Calculated properties

Task: estimate the DFT (PBEsol) result for the (311) surface plane of tetragonal Rh5NiMg2Si2 (P4/mbm).
Answer: work function 4.7 eV

Q: What does r2SCAN meta-GGA give for monoclinic Al2GaN2P (P2_1)?
A: The bulk modulus is 154 GPa.

Q: What does HSE06 hybrid DFT give for the (110) surface of K3ZnH5 (I4/mcm) (ending in half a plane of K2H2 over K, from the bulk band edges)?
A: The surface ionization energy is 4.8 eV.

Task: estimate the r2SCAN+rVV10 result for triclinic C4H12N6O3 (P-1).
Answer: elastic constant (C44) 9.8 GPa, elastic constant (C55) 8.1 GPa, elastic constant (C66) 6.6 GPa, elastic constant (C14) 0.6 GPa, elastic constant (C15) 2.0 GPa and elastic constant (C16) -1.7 GPa

Q: What does r2SCAN meta-GGA give for Ti3V2Si3 (P63/mcm)?
A: The net moment is 0.0 μB/atom.

Task: estimate the r2SCAN meta-GGA result for monoclinic CoHf2Ge (P2_1/m).
Answer: lattice constant a 5.329 Å, lattice constant b 3.718 Å, lattice constant c 7.408 Å, density 11.78 g/cm³, mean distance to the nearest neighbour 2.535 Å and β of the conventional cell 110.2 °

Q: What does r2SCAN meta-GGA give for trigonal TiUCdO6 (P-31c)?
A: The energy above hull is 43 meV/atom, the cohesive energy is 5.98 eV/atom, the density is 6.95 g/cm³ and the formation energy with spin-orbit coupling is -2.866 eV/atom.

Q: What does r2SCAN+SOC give for BaIn2Te3Se (C2)?
A: The mean electron mass is 0.30 m_e.

Q: What does HSE06+SOC give for wurtzite InP?
A: The undoped Seebeck coefficient (900 K) is -614 μV/K.

Task: estimate the DFT-LDA result for triclinic InHgTlBrCl5 (P1) (remark: doubtful: it relaxed to a cell whose proportions differ from the given one's by over 8%).
Answer: hole mass (harmonic mean over directions) 1.091 m_e and energy of mixing from TlHgInCl6 and TlHgInBr6 in the P312 structure -2.642 meV/atom

Q: What does HSE06 with spin-orbit coupling where it matters, over all directions give for rhombohedral InZnMgBiO6 (R3) (carriers: electrons)?
A: The mean electron mass is 0.29 m_e.

Task: estimate the r2SCAN meta-GGA result for Ir2PtZn4 (Cmmm).
Answer: width of hyperbolic range 0.00 eV and mean interband ε2 from 800 to 2500 nm 34

Q: What does r2SCAN meta-GGA give for tetragonal Pt6TiSb (P4/mmm)?
A: The states at Fermi level with spin-orbit coupling is 0.66 per eV per atom.

Task: estimate the r2SCAN+rVV10 result for tetragonal Sn2Nb (I4/mcm).
Answer: density 8.23 g/cm³, cohesive energy 4.69 eV/atom and states at Fermi level 0.625 per eV per atom
Experimentally, Sn2Nb (Fddd) has a density of 8.08 g/cm³.

Task: estimate the r2SCAN meta-GGA result for Li3Ag2Cu (Amm2).
Answer: energy of formation -0.1 eV/atom

Q: What does r2SCAN with HSE06 band edges give for a Zr-for-Pr substitution in orthorhombic InPrO3 (Pnma) (in the growth regime where the defect forms most readily)?
A: The formation energy with Fermi level at valence band top (charge +1) is -1.48 eV, the formation energy with Fermi level at valence band top (charge 0) is 2.71 eV and the formation energy with Fermi level at valence band top (charge -1) is 7.06 eV.

Task: estimate the r2SCAN+U and HSE06 result for monoclinic CaCo3P4O14 (P2_1/c).
Answer: electronic permittivity 2.91, ionic permittivity 5.35, refractive index 1.71, birefringence 0.025, reflectance below the gap 0.068 and electronic polarisability 23.0 Å³ per formula unit

Q: What does r2SCAN meta-GGA give for TiAg2 (P6/mmm)?
A: The states at the Fermi level is 0.76 per eV per atom.

Task: estimate the r2SCAN meta-GGA result for ScNiZn3 (Pm-3m).
Answer: bulk modulus 109 GPa

Task: estimate the r2SCAN meta-GGA result for monoclinic V2O11Se2 (C2/c).
Answer: gap slope with pressure 59.3 meV/GPa, calculated gap slope with log volume -1.80 eV, calculated least direct gap slope with log volume -1.81 eV and hydrostatic bulk modulus 30.3 GPa

Task: estimate the HSE06 hybrid DFT result for the C–P complex (C_Ge–P_Ge) in Ge-I.
Answer: net spin moment (charge +1) 0 μB, net spin moment (charge 0) 1 μB and net spin moment (charge -1) 0 μB

Task: estimate the r2SCAN meta-GGA result for tetragonal InZnBa2 (P4/mmm).
Answer: states at the Fermi level 0.71 per eV per atom

Task: estimate the r2SCAN meta-GGA result for Sc2TeO6 (P321) (at 600 K).
Answer: lattice thermal conductivity 3.8 W/(m K), isotopically pure lattice thermal conductivity 3.8 W/(m K), lattice thermal conductivity in 100 nm grains 3.0 W/(m K), lattice thermal diffusivity 1.2 mm²/s, isochoric heat capacity 3.20 MJ/(m³ K) and heat capacity weighted anharmonic linewidth percent of frequency 2.9

Task: estimate the r2SCAN meta-GGA result for Sc2Rh5P2 (P4/mmm).
Answer: energy of formation -1.0 eV/atom

Task: estimate the r2SCAN meta-GGA result for cubic RuMg2H6 (Fm-3m).
Answer: nearest neighbours (Ru–H) 1.67 Å and nearest neighbours (Mg–H) 2.34 Å

Task: estimate the DFT-LDA result for trigonal ordered Sn0.125Ge0.125Si0.75 (P3m1).
Answer: calculated band gap 0.0 eV

Q: What does r2SCAN meta-GGA give for monoclinic RhPTe (P2_1/c)?
A: The electrons per atom (filled shells, Te 5p) is 4.0 and the band centre from the valence band top (filled shells, Te 5p) is -4.09 eV.

Q: What does r2SCAN meta-GGA give for Mg3ZnIn3 (Cmmm)?
A: The interband ε2 (0.5 eV) is 187, the interband ε2 (0.75 eV) is 98, the interband ε2 (1 eV) is 46, the interband ε2 (1.25 eV) is 31, the interband ε2 (1.5 eV) is 20 and the interband ε2 (2 eV) is 14.

Q: What does HSE06 hybrid DFT give for double perovskite InCa2SbO6?
A: The calculated band gap is 4.1 eV.
Measurements on it find a band gap of 4.5 eV (powder, diffuse reflectance).

Q: What does r2SCAN+rVV10 give for NaTl3Cl6 (P21/c)?
A: The energy above hull is 1 meV/atom, the cohesive energy is 2.92 eV/atom, the density is 5.14 g/cm³ and the formation energy with spin-orbit coupling is -1.272 eV/atom.

Q: What does HSE06 hybrid DFT give for the (100) surface plane of monoclinic GaZnFe4 (C2/m) (14.0 Å thick film)?
A: The calculated band gap is 0.0 eV.

Task: estimate the HSE06 hybrid DFT result for monoclinic HgGeSe (C2/m).
Answer: calculated band gap with spin-orbit coupling 0.00 eV